Computed values

Crystal	Space group	System	Functional	Remark	Result	observed
Ca₂AgCu₄As₃	P4̄m2, #115	-	r2SCAN	-	lattice constant a 4.125 Å; lattice constant c 10.40 Å; density 6.260 g/cm³; mean distance to the nearest neighbour 2.560 Å; mean distance from Ag to its 4 nearest neighbours 2.530 Å	-
LiVO₂	I4₁/amd, #141	-	r2SCAN	-	lattice constant a 3.990 Å; lattice constant c 8.530 Å	-
Li₅H₄F	C2/m, #12	-	HSE06	-	lattice constant a 9.397 Å; lattice constant b 2.827 Å; lattice constant c 6.939 Å; density 1.196 g/cm³; mean distance to the nearest neighbour 1.986 Å; β of the conventional cell 119.5 °	-
D019 MoCo3	P63/mmc	Sc substituting for Co, 1 in 18	PBEsol	-	lattice constant a 5.094 Å; lattice constant c 4.083 Å; mean distance from the doped site to its 12 nearest neighbours 2.607 Å; change in volume per atom 3.263 %	-
Rb2CuAuO4	Amm2	-	HSE06	doubtful: two programs disagree under PBEsol	lattice constant a 5.723 Å; lattice constant b 4.862 Å	-
Ga₂S₃	R3̄m, #166	at 1.5 GPa	r2SCAN+D3(BJ)	-	lattice constant a 3.506 Å; lattice constant c 25.57 Å; density 4.312 g/cm³; mean distance to the nearest neighbour 2.382 Å; shortest distance from Ga to its first shell of neighbours 2.320 Å; longest distance from Ga to its first shell of neighbours 2.320 Å	Ga2S3 (hexagonal) at ambient pressure: density = 3.7 g/cm³
La₂AuSb₄	P4̄m2, #115	tin atom occupying an antimony lattice site (site 2 of 3), 12.5% Sn	r2SCAN	doubtful: differences from other cells or methods may come from unequal k-meshes, smearings or other settings	lattice constant a 4.501 Å; lattice constant c 10.10 Å; mean distance from the doped site to its 8 nearest neighbours 3.325 Å; change in volume per atom -0.070 %	-
LaZnPO	R3̄m, #166	indium atom occupying a zinc lattice site, 1 in 8	PBEsol	-	lattice constant a 4.036 Å; lattice constant c 31.06 Å; mean distance from the doped site to its 4 nearest neighbours 2.545 Å; change in volume per atom 1.822 %	-
Pt₅Zn₂Al	Pbam, #55	gold atom occupying a platinum lattice site (next to 1 Al, 7 Pt and 4 Zn), 1 in 20	r2SCAN	-	lattice constant a 5.418 Å; lattice constant b 10.68 Å; lattice constant c 4.031 Å; mean distance from the doped site to its 12 nearest neighbours 2.785 Å; change in volume per atom 0.471 %	-
FeB-type HfSi	Pnma	-	optB86b-vdW	-	lattice constant a 6.873 Å; lattice constant b 3.775 Å; lattice constant c 5.230 Å	a = 6.889, b = 3.772, c = 5.223 Å (diffraction, on the paper's own axes)
ScZrBi	I4/mmm	-	r2SCAN	-	lattice constant a 4.242 Å; lattice constant c 16.21 Å; density 7.862 g/cm³; mean distance to the nearest neighbour 3.009 Å; shortest distance from Bi to its first shell of neighbours 3.013 Å; longest distance from Bi to its first shell of neighbours 3.142 Å	-
NiBiTe	P3m1, #156	antimony atom occupying a bismuth lattice site, 1 in 9	r2SCAN	-	lattice constant a 3.924 Å; lattice constant c 5.440 Å; mean distance from the doped site to its 3 nearest neighbours 2.566 Å; change in volume per atom -0.407 %	-